{"formula": "triclinic V2Pd5Au5", "sg": "P-1, #2", "xc": "r2SCAN", "largest spin moment within a sphere [μB]": 2.15}
{"formula": "NiCr2O4", "sg": "Ima2", "experiment": "NiCr2O4 (Fddd): ordered moment 1.83 μB (for Ni, 2 K, neutron powder diffraction)", "xc": "r2SCAN+U", "largest spin moment within a sphere [μB]": 2.45, "best other order less best altermagnet [meV per magnetic atom]": -7.7}
{"formula": "monoclinic Mn3In2Br8", "sg": "C2/m, #12", "xc": "r2SCAN+U+rVV10", "largest spin moment within a sphere [μB]": 4.54}
{"formula": "tetragonal SrFeIrP2", "sg": "I-4m2, #119", "xc": "r2SCAN", "largest spin moment within a sphere [μB]": 2.19}
{"formula": "orthorhombic SrMnF4", "sg": "Cmc21, #36", "xc": "r2SCAN+U", "largest spin moment within a sphere [μB]": 4.19, "best other order less best altermagnet [meV per magnetic atom]": -11}
{"formula": "CaMn3Br8", "sg": "R-3m", "xc": "r2SCAN+U+rVV10", "largest spin moment within a sphere [μB]": 4.57}
{"formula": "orthorhombic Ti5VIr6", "sg": "Immm, #71", "xc": "r2SCAN", "largest spin moment within a sphere [μB]": 1.50}
{"formula": "La2CrGa6", "sg": "Fm-3m", "xc": "r2SCAN", "largest spin moment within a sphere [μB]": 3.14}
{"formula": "monoclinic Mn2Co2Al7", "sg": "C2/m, #12", "xc": "r2SCAN", "largest spin moment within a sphere [μB]": 2.65}
{"formula": "orthorhombic Ca3Cu2O5", "sg": "Immm, #71", "xc": "r2SCAN", "largest spin moment within a sphere [μB]": 0.48}
{"formula": "tetragonal ScCo2Zn4", "sg": "I4/mmm, #139", "xc": "r2SCAN", "largest spin moment within a sphere [μB]": 1.73}
{"formula": "Ti4Nb3Al", "sg": "P4/mmm", "xc": "r2SCAN", "largest spin moment within a sphere [μB]": 0.73}
{"formula": "TlAuPaTe3", "sg": "P21/m", "xc": "r2SCAN+rVV10", "largest spin moment within a sphere [μB]": 1.04}
{"formula": "orthorhombic Ba2YbCu3O7", "sg": "Pmmm, #47", "xc": "r2SCAN", "largest spin moment within a sphere [μB]": 0.88}
{"formula": "La3TcO6(BO3)", "sg": "P63", "xc": "r2SCAN", "largest spin moment within a sphere [μB]": 0.56, "best other order less best altermagnet [meV per magnetic atom]": -5.3}
{"formula": "tetragonal RaYb2Mn2O7", "sg": "I4/mmm, #139", "xc": "r2SCAN+U", "largest spin moment within a sphere [μB]": 3.30}
{"formula": "monoclinic Sr2HfNbO6", "sg": "C2/m, #12", "xc": "r2SCAN", "largest spin moment within a sphere [μB]": 0.26}
{"formula": "cubic ScFe3C", "sg": "Pm-3m, #221", "xc": "r2SCAN", "largest spin moment within a sphere [μB]": 2.02}
{"formula": "orthorhombic LaFe2Al", "sg": "Pmma, #51", "xc": "r2SCAN", "largest spin moment within a sphere [μB]": 2.59, "best other order less best altermagnet [meV per magnetic atom]": -247}
{"formula": "tetragonal perovskite strontium chromite", "experiment": "ordered moment 0.8 μB (tetragonal perovskite, for Cr, minority tetragonal phase)", "xc": "r2SCAN+U", "largest spin moment within a sphere [μB]": 1.72}
{"formula": "orthorhombic YFe2B6", "sg": "Immm, #71", "xc": "r2SCAN", "largest spin moment within a sphere [μB]": 1.52}
{"formula": "trigonal SrGeRuO6", "sg": "P-31c, #163", "xc": "r2SCAN", "largest spin moment within a sphere [μB]": 0.96}
{"formula": "orthorhombic CsBiMnSe3", "sg": "Cmcm, #63", "xc": "r2SCAN+rVV10", "largest spin moment within a sphere [μB]": 4.22}
{"formula": "cubic W3Mn", "sg": "Pm-3n, #223", "xc": "r2SCAN", "largest spin moment within a sphere [μB]": 2.86, "best other order less best altermagnet [meV per magnetic atom]": -53}